Cu₂Co₃PtAl₂ intermetallic (space group Pmmm, #47) was studied in GGA-PBEsol (remark: doubtful: it relaxed to a cell whose proportions differ from the given one's by over 8%), where its atomic volume equals 11.9 Å³/atom.

AcPd₄H₆ (actinium palladium hydride) (space group P1, #1) was studied in r²SCAN, where its atomic volume equals 11.3 Å³/atom.

hexagonal Mn5Si3 (space group P63/mcm) was studied in r²SCAN, where its atomic volume equals 12.7 Å³/atom. As measured, it has a volume of 12.44 Å³/atom (diffraction).

Within SevenNet-0 (machine-learned potential), Sc₂GeSe₄ (space group Fd-3m, #227) is found to have an atomic volume of 26.6 Å³/atom.

HgInBr (mercury indium bromide) (space group F-43m, #216) was studied in r²SCAN, where its atomic volume equals 35.2 Å³/atom.

KZr4S8 (space group R-3m) was studied in r2SCAN+rVV10, where its atomic volume equals 27.2 Å³/atom.

Ga5NPAs3 (space group Cm) (at 8 GPa) was studied in GGA-PBEsol, where its atomic volume equals 17.9 Å³/atom.

TaWMo₂S₈ (tantalum tungsten molybdenum sulfide) (space group P3m1, #156) (+1.5% equibiaxial strain in (0001)) was studied in rVV10, where its atomic volume equals 19.4 Å³/atom.

alpha-Y₂Si₂O₇ was studied in r²SCAN, where its atomic volume equals 11.9 Å³/atom. Measurements on it find a volume of 11.89 Å³/atom (diffraction).

Within r²SCAN, Sc₂NiAu intermetallic (space group P4/mmm, #123) is found to have an atomic volume of 17.5 Å³/atom.

huntite (CaMg₃(CO₃)₄) was studied in r²SCAN, where its atomic volume equals 10.1 Å³/atom. Experiment gives it a volume of 10.19 Å³/atom (diffraction).

Within r²SCAN, CaYNi (space group C2/m) is found to have an atomic volume of 27.0 Å³/atom.

Cu₂Fe₃P₆TeO₂₄ (space group P1, #1) was studied in r2SCAN+U, where its atomic volume equals 12.6 Å³/atom.

Co₃Ni intermetallic (space group P6₃/mmc, #194) was studied in r²SCAN, where its atomic volume equals 10.6 Å³/atom.

Within r²SCAN, MgSnAsP (space group I2₁2₁2₁, #24) is found to have an atomic volume of 26.3 Å³/atom.

Within LDA, Ga₂Ge₂O₇ (space group Fd-3m, #227) is found to have an atomic volume of 9.3 Å³/atom.

Within r2SCAN+rVV10, PtMoS₄ (platinum molybdenum sulfide) (space group Pm, #6) is found to have an atomic volume of 19.1 Å³/atom.

Mo4Fe2C (space group Fd-3m) was studied in r²SCAN, where its atomic volume equals 13.0 Å³/atom.

Within rev-vdW-DF2, NbNi3 (space group Pmmn) (+1.6% biaxial strain in the (010) plane) is found to have an atomic volume of 12.5 Å³/atom. Experiment gives unstrained NbNi3 (Pmmn) a volume of 12.44 Å³/atom (diffraction).

La₂Ir₃InGa₄ intermetallic (space group P-4m2, #115) was studied in r²SCAN, where its atomic volume equals 19.8 Å³/atom.

Within r²SCAN, Sc₂Zr₂SbAs (space group I4mm, #107) is found to have an atomic volume of 21.5 Å³/atom.

Within r²SCAN, CrRh5Al4 (space group P4/mmm) is found to have an atomic volume of 13.4 Å³/atom.

Within r²SCAN, GdRuC₂ (gadolinium ruthenium carbide) (space group Cmcm, #63) is found to have an atomic volume of 13.2 Å³/atom.

La3Ga2Al3 (space group Cmcm) was studied in r²SCAN, where its atomic volume equals 26.0 Å³/atom.

HfPdCuIn (space group F-43m) was studied in LDA, where its atomic volume equals 16.0 Å³/atom.

Fe₃Co₂ intermetallic (space group I4/mmm, #139) was studied in r²SCAN, where its atomic volume equals 11.5 Å³/atom.

Within r²SCAN, NaSc₂Ti₄Nb₄N₁₁ (space group P-3m1, #164) is found to have an atomic volume of 10.5 Å³/atom.

Within r²SCAN, Be₂NiO₃ (beryllium nickel oxide) (space group P-4m2, #115) is found to have an atomic volume of 7.8 Å³/atom.

Within HSE, Zr2N2Se (space group I4/mmm) is found to have an atomic volume of 16.0 Å³/atom.

AlH₅ (aluminum hydride) (space group P2/m, #10) was studied in r2SCAN+rVV10, where its atomic volume equals 9.3 Å³/atom.

Within r²SCAN, VCr2 (space group I4/mmm) is found to have an atomic volume of 12.8 Å³/atom.

Rh₃In₅Te₂ (rhodium indium telluride) (space group I-43m, #217) was studied in GGA-PBEsol, where its atomic volume equals 20.6 Å³/atom.